| Compound | Space group | System | Functional | Remark | Result | observed |
|---|---|---|---|---|---|---|
| AlGeBi | Cc | - | r2SCAN meta-GGA | - | magnetic moment 0.00 μB/atom | - |
| YCu2Ga2(1 0 0) surface | P4/nmm | 8.1 Å thick film | mBEEF | doubtful | density of states within about 0.2 eV of the Fermi level 0.455 states/eV per atom | - |
| Sn2Hg2ZnS5 | I-4m2 | - | HSE06 hybrid DFT | - | calculated smallest direct gap 1.213 eV | - |
| YRu3B2 | P6/mmm | - | r2SCAN meta-GGA | - | lattice constant a 5.474 Å; lattice constant c 3.022 Å; density 8.762 g/cm³; mean distance to the nearest neighbour 2.325 Å | a = 5.475, c = 3.027 Å (powder X-ray diffraction) |
| Zr3Pd3Bi4 | I-43d | - | r2SCAN meta-GGA | - | elastic constant (C11) 169 GPa; elastic constant (C12) 80.4 GPa; elastic constant (C44) 41.6 GPa | - |
| Cs2Bi2O5 | Imma | - | r2SCAN meta-GGA | - | formation energy -1.25 eV/atom | - |
| Pd2GeSb | P2_1/c | - | r2SCAN meta-GGA | - | plasma frequency 4.62 eV; rms Fermi velocity 6.50 ×10⁵ m/s; resistivity times mean free path 15.9 ×10⁻¹⁶ Ω m²; lowest plasma frequency 4.06 eV; highest plasma frequency 5.10 eV; resistivity times mean free path along best axis 13.6 ×10⁻¹⁶ Ω m² | - |
| SrZn(SO4)2 | R-3 | - | r2SCAN meta-GGA | - | mean phonon frequency (Sr) 102 cm-1; mean phonon frequency (Zn) 161 cm-1; mean phonon frequency (S) 689 cm-1; mean phonon frequency (O) 514 cm-1 | - |
| V2MoCo9 | R3m | - | r2SCAN meta-GGA | - | formation energy 0.03 eV/atom | - |
| Al2O3 | C2/m | - | r2SCAN meta-GGA | - | rms displacement along one axis at 0 K (Al) 0.042 Å; rms displacement along one axis at 0 K (O) 0.049 Å | - |
| Na2CuInF8 | P-1 | - | r²SCAN with spin–orbit coupling | - | r2SCAN gap with the coupling 1.42 eV | - |
| LaMg4Ga2 | Cmmm | - | r2SCAN meta-GGA | - | interband ε2 (0.5 eV) 47; interband ε2 (0.75 eV) 39; interband ε2 (1 eV) 27; interband ε2 (1.25 eV) 28; interband ε2 (1.5 eV) 33; interband ε2 (2 eV) 26 | - |
| hexagonal BaBr2 | - | +3% [1-100] uniaxial strain | r2SCAN meta-GGA | - | lowest optical phonon at the zone centre (negative if imaginary) 37.36 cm⁻¹; mean electronic relative permittivity 3.433; long-wavelength refractive index (mean over directions) 1.853 | unstrained BaBr2 (Pnma): refractive index = 1.75 (single value) |
| ordered Ga0.25Al0.75Sb | P-43m | substitutional beryllium on the gallium site (BeGa) | a hydrogen-like model (on r²SCAN+rVV10's band mass) | a hydrogen-like estimate | defect's acceptor level, above the valence-band top 0.04 eV; defect's deepest level, from the nearer band edge 0.04 eV | - |
| orthorhombic Pd2Sn | - | neutral palladium-site vacancy (VPd), 4c site (0.17, 0.25, 0.56), under Pd-rich conditions | r2SCAN meta-GGA | - | unrelaxed formation energy 1.10 eV; change of net moment 0.0 μB | - |
| Mn3CoRu2As3 | Amm2 | - | r²SCAN with spin–orbit coupling | - | orbital moments (spins along c, Ru) -0.004 μB; orbital moments (spins along b, Co) 0.010 μB; orbital moments (spins along b, Ru) -0.006 μB | - |
| MgRh4Ge6 | I-42m | - | r2SCAN meta-GGA | - | interband ε2 (3 eV) 16; interband ε2 (5 eV) 11 | - |
| RhPt3 | R-3m | - | mBEEF | doubtful: it includes the strain energy of another functional's geometry | formation energy 0.01 eV/atom | - |
| MgPb3S4 | C2/m | - | LC-ωPBE | without LO-TO splitting | highest zone-center phonon 284 cm-1 | - |
| Na3VOS3 | Cmc2_1 | holes in the valence band | r²SCAN with spin–orbit coupling | - | highest power factor over relaxation time (300 K) 4.2 ×10¹⁰ W/(m K² s); highest power factor over relaxation time (600 K) 5.5 ×10¹⁰ W/(m K² s); highest power factor over relaxation time (900 K) 6.9 ×10¹⁰ W/(m K² s) | - |
| Rb2AgSbS4 | P21/c | - | r²SCAN+rVV10 | - | electrons per atom (filled shells, Sb 5p) 2.5; electrons per atom (filled shells, S 3p) 4.9; band centre from the valence band top (filled shells, S 3p) -1.96 eV | - |
| Pd7SbP2 | I4/mmm | - | r2SCAN meta-GGA | - | resistivity times mean free path along worst axis 58.9 ×10⁻¹⁶ Ω m² | - |
| Na2NbS3 | P-1 | - | r2SCAN meta-GGA | - | electrons per atom (filled shells, Nb 4d) 3.8; electrons per atom (filled shells, S 3p) 4.8; band centre from the valence band top (filled shells, S 3p) -2.96 eV | - |
| GdPdAuSi2 | I-4m2 | - | r2SCAN meta-GGA | - | plasma frequency 4.81 eV; rms Fermi velocity 7.08 ×10⁵ m/s; resistivity times mean free path 15.9 ×10⁻¹⁶ Ω m²; lowest plasma frequency 4.25 eV; highest plasma frequency 5.76 eV; resistivity times mean free path along best axis 11.5 ×10⁻¹⁶ Ω m² | - |
| RbCuH2F8 | C2/m | - | r2SCAN meta-GGA | - | energy above hull 54 meV/atom; cohesive energy 2.98 eV/atom; density 2.99 g/cm³ | - |
| Cu2BeSnTe4 | I-42m | - | r²SCAN+rVV10 | - | formation energy -0.22 eV/atom | - |
| Sm(OH)2Cl | Pnma | 300 K | r2SCAN meta-GGA | - | frequency below which heat is carried in 100 nm grains (50%) 75 cm-1 | - |
| GdInF6 | Fm-3m | - | r2SCAN meta-GGA | - | calculated band gap 6.17 eV | - |
| CsNa2CrS4 | I-42m | - | r²SCAN+rVV10 | - | electron effective mass 1.90 m_e | - |
| LaCuW2O8 | P-1 | - | r2SCAN meta-GGA | - | lattice thermal conductivity along a at 300 K by the Boltzmann equation in r2SCAN 1.85 W/(m K); lattice thermal conductivity along b at 300 K by the Boltzmann equation in r2SCAN 1.76 W/(m K); lattice thermal conductivity along c at 300 K by the Boltzmann equation in r2SCAN 1.57 W/(m K); free path beyond which half of the heat is carried at 300 K by the Boltzmann equation in r2SCAN 27.2 nm; mean lattice thermal conductivity with one isotope of each element at 300 K by the Boltzmann equation in r2SCAN 1.74 W/(m K); share of the heat-carrying phonons' scattering that is by four-phonon collisions at 300 K by the Boltzmann equation in r2SCAN 16.5 % | - |
| 8H-SiC | P6_3mc | substitutional indium on the silicon site (InSi) (site 3 of 4), In doping level: 3.12% | r²SCAN+rVV10 | - | calculated widest gap near the Fermi level 1.514 eV; calculated gap between filled and empty levels 0.000 eV | undoped SiC (8H, P63mc): band gap = 2.86 eV (indirect, exciton gap) |
| LaTaAsO | P4/nmm | - | r2SCAN meta-GGA | - | hydrostatic bulk modulus 99.3 GPa | - |